tetragonal Co2GeNb2Si (P-4m2, tetragonal), -2.4% strain applied along the [001] axis
functional: SCAN
calculated minimum direct band gap: 1.455 eV

monoclinic Cs3Cu2P2Rb (Pm, monoclinic)
functional: DD-r2SCANH
calculated minimum direct band gap: 2.018 eV

CdHg2Zn2Te5 (R3m)
functional: HSE06 hybrid DFT
calculated minimum direct band gap: 0.745 eV
directionally averaged hole effective mass (harmonic mean): 0.165 m_e

orthorhombic KO3Ta (Cmmm, orthorhombic)
functional: MS2
calculated minimum direct band gap: 3.088 eV
measured: KO3Ta (Pm-3m): smallest direct gap 4.15 eV (295 K, spectroscopic ellipsometry)

rhombohedral FrLuSe2 (R-3m, rhombohedral), biaxially strained by +0.8% in the (10-10) plane
functional: HSE06 hybrid DFT
calculated minimum direct band gap: 2.644 eV

double perovskite Sr2AlTaO6 (Fm-3m), at 4 GPa
functional: HSE06 hybrid DFT
calculated minimum direct band gap: 5.240 eV

HfSSe, freestanding sheet, 2L, parallel, top-layer Se over bottom-layer S
functional: rev-vdW-DF2
calculated minimum direct band gap: 1.534 eV

hexagonal BrF2Na (P63/mmc, hexagonal)
functional: HSE12
calculated minimum direct band gap: 3.648 eV